- NaSbF$_6$ (sodium hexafluoroantimonate(V)) (Fm$\bar{3}$m), external pressure of 10 GPa: r2SCAN (remark: doubtful) change in volume -16.62 %
- CaCd$_2$Sb$_2$ (P$\bar{3}$m1): PBEsol volume 27.9 Å³ per atom [expt.: volume = 28.44 Å³/atom (diffraction)]
- rock-salt LaTe (Fm-3m), -1.5% biaxial strain in the (111) plane: PBE lowest optical phonon at the zone centre (negative if imaginary) 144.7 cm⁻¹
- LaNi$_5$Si$_3$ (Cmcm): r2SCAN density 6.84 g/cm³, energy above competing phases -51 meV/atom, cohesive energy 5.28 eV/atom, states at Fermi level 0.42 per eV per atom